First-principles data

Al3GaP4 [P-43m] / PET-MAD-S 1.6 (machine-learned potential) / volume: 20.5 Å³/atom
HfTaN$_{2}$ [P$\bar{6}$m2] / LDA / volume: 10.6 Å³/atom
epsilon-TiH2 [I4/mmm] / LDA / volume: 6.8 Å³/atom; vs experimental value: volume 7.25 Å³/atom (diffraction)
SmCoIn [Pnma] / PBE / volume: 20.9 Å³/atom
Zn$_{2}$TcO$_{4}$ [C222$_{1}$] / r2SCAN / volume: 10.9 Å³/atom
Cs$_{3}$PtI [P$\bar{6}$m2] / r2SCAN+rVV10 / volume: 45.8 Å³/atom
Ru$_{4}$Rh$_{3}$Pt$_{9}$ [Pm$\bar{3}$m] / r2SCAN / volume: 14.7 Å³/atom
Mg3TeO6 [R-3] / r2SCAN+rVV10 / volume: 10.9 Å³/atom
Hg$_{3}$O [P$\bar{1}$] / r2SCAN+rVV10 / volume: 19.9 Å³/atom
In$_{5}$GaP$_{6}$ [P$\bar{4}$m2], uniaxially strained by +2% along [001] / PET-OMat-S+D3(BJ) (machine-learned potential) / volume: 24.8 Å³/atom
Nb2CS MAX phase [P63/mmc] / r2SCAN / volume: 13.8 Å³/atom
SnGeTe$_{2}$ [P4/mmm] / vdW-DF3-opt2 / volume: 29.5 Å³/atom
TlNbF$_{6}$ [R$\bar{3}$] / r2SCAN+rVV10 / volume: 15.4 Å³/atom
La$_{2}$CoFeO$_{6}$ [C2/m] / r2SCAN+U / volume: 11.8 Å³/atom
ScRu$_{2}$C$_{2}$ [P$\bar{3}$m1] / r2SCAN / volume: 11.9 Å³/atom
NiAs-type IrSn, under biaxial strain of -1.6% in the (0001) plane / PET-OMat-S (machine-learned potential) / volume: 19.5 Å³/atom; vs experimental value: unstrained IrSn (P63/mmc): volume 19.05 Å³/atom (diffraction)
HgGa$_{2}$Te$_{4}$ (mercury gallium telluride) [Cmce] / r2SCAN+rVV10 / volume: 32.8 Å³/atom
Ti2Ta3C3Br [P-3m1] / r2SCAN+rVV10 / volume: 13.7 Å³/atom
NaNCO [R3m] / SevenNet-0 (machine-learned potential) / volume: 14.7 Å³/atom; vs experimental value: volume 13.93 Å³/atom (diffraction)
Te$_{3}$Cl$_{2}$ (tritellurium dichloride) [P2/c] / r2SCAN+D4 / volume: 35.2 Å³/atom; vs experimental value: Te3Cl2 (P21/c): volume 30.26 Å³/atom (diffraction)
ScPtCd [I4mm] / r2SCAN / volume: 18.5 Å³/atom
Hg2CdSnF6 [Pnnm] / r2SCAN / volume: 17.8 Å³/atom
HfTaMo [I4mm] / r2SCAN / volume: 18.4 Å³/atom
CuRu$_{3}$Al$_{2}$ [P$\bar{3}$m1] / PW91 / volume: 13.4 Å³/atom